DFT results

Zn2PCl2 in C2/m was studied in MACE-MPA-0 (machine-learned potential), where its average volume per atom equals 21.5 Å^3/atom.
Within r2SCAN, Fr2HgF6 in Fm-3m is found to have an average volume per atom of 22.6 Å^3/atom.
Within r²SCAN+rVV10, ZnCrTe2 in I-42d is found to have an average volume per atom of 29.1 Å^3/atom.
CsScO2 in P4/nmm was studied in PBEsol, where its average volume per atom equals 18.8 Å^3/atom.
Within WC, CsZnAs in P63/mmc is found to have an average volume per atom of 29.9 Å^3/atom.
LaY4 in I4/m was studied in r²SCAN+SOC, where its average volume per atom equals 34.1 Å^3/atom.
Within SevenNet-0 (machine-learned potential), WCrSi4C6 in P3m1 is found to have an average volume per atom of 10.7 Å^3/atom.
Within r²SCAN+D3(BJ), HfZrS4 in P2/m is found to have an average volume per atom of 22.4 Å^3/atom.
K5ClF4 in R-3m was studied in r2SCAN, where its average volume per atom equals 20.9 Å^3/atom.
Within r2SCAN, Ca4Pd4ZnAg in C2/m is found to have an average volume per atom of 21.5 Å^3/atom.
LiWF6 in P-1 was studied in r²SCAN+U, where its average volume per atom equals 12.9 Å^3/atom.
In the lab, Ni4B3 (Pnma) shows a volume of 8.36 Å³/atom (diffraction). Ni4B3 in Pnma was studied in BEEF-vdW, where its average volume per atom equals 8.5 Å^3/atom.